DFT results

[DFT (r2SCAN)] Bi3O2S3 (I4/mmm, tetragonal): atomic volume = 20.9 Å³ per atom [experimental value: volume 20.31 Å³/atom (diffraction)]